DFT results

DFT (r2SCAN) gives Sc3Te2Se (C2/m) a V/N of 23.8 Å³ per atom.
SCAN+rVV10 gives GaAl$_3$Sb$_4$ (R3m) a V/N of 29.1 Å³ per atom.
vdW-DF2 gives BaTaAs$_2$ (P6$_3$/mmc) a V/N of 27.0 Å³ per atom.
DFT (r2SCAN) predicts that YIrZn (Cmcm) has a V/N of 18.9 Å³ per atom.
r2SCAN+rVV10 predicts that Ge$_3$Te$_4$ (R$\bar{3}$m) (at 2 GPa) has a V/N of 26.2 Å³ per atom.
DFT (r2SCAN) gives ScCu$_4$Ag (F$\bar{4}$3m) a V/N of 13.9 Å³ per atom.
DFT (PBEsol) predicts that CdCu$_2$O$_3$ (Pmmn) has a V/N of 11.8 Å³ per atom.
r2SCAN+rVV10 gives Ag$_2$CuUCl$_8$ (P2/m) a V/N of 24.1 Å³ per atom.
DFT (r2SCAN) predicts that LiPtInO4 (Imma) has a V/N of 12.4 Å³ per atom.
SevenNet-0 (machine-learned potential) predicts that Sn$_5$STe$_4$ (R$\bar{3}$m) (-1% biaxial strain in the (10-10) plane) has a V/N of 31.0 Å³ per atom.
EAM (force field) gives Ta$_3$W$_3$Mo$_2$ (Immm) a V/N of 16.5 Å³ per atom.
r2SCAN+rVV10 predicts that Sn$_5$PoTe$_4$ (I4/m) has a V/N of 32.1 Å³ per atom.
DFT (r2SCAN) predicts that Re$_3$IrSi$_4$ (R3) has a V/N of 13.6 Å³ per atom.
DFT (r2SCAN) gives Ca$_2$Pd$_5$Cu$_2$Ge (P4/mbm) a V/N of 16.6 Å³ per atom.
DFT (PBEsol) gives MnFe$_3$Ni$_2$ (P4mm) a V/N of 11.3 Å³ per atom.
DFT (r2SCAN) predicts that Co$_2$UN$_2$ (C2/c) has a V/N of 12.4 Å³ per atom.
r2SCAN+rVV10 gives W$_2$SeTe$_3$ (P2$_1$/m) a V/N of 24.7 Å³ per atom.
rVV10 gives ThK$_2$I$_2$Br$_4$ (C2/m) a V/N of 42.0 Å³ per atom.
DFT (r2SCAN) predicts that CdAg$_3$ (P6$_3$/mmc) has a V/N of 18.0 Å³ per atom.
PET-OMAD-S (machine-learned potential) gives Ag$_{10}$Te$_4$SeS (C2) (at 4.5 GPa) a V/N of 21.7 Å³ per atom.
Experimentally, MgWO4 (P2/c) has a volume of 10.98 Å³/atom (diffraction). DFT (PBEsol) predicts that MgWO$_4$ (P2$_1$/c) has a V/N of 27.1 Å³ per atom.
When KNa2AuO2 (Pnnm) is measured, the volume is 18.71 Å³/atom (diffraction). N12 gives KNa2AuO2 (Pnnm) a V/N of 18.0 Å³ per atom.
DFT (r2SCAN) gives LiMn$_2$Pd$_3$ (C2/m) a V/N of 14.4 Å³ per atom.
SOGGA11 predicts that VWB2 (Amm2) (at 10 GPa) has a V/N of 9.7 Å³ per atom.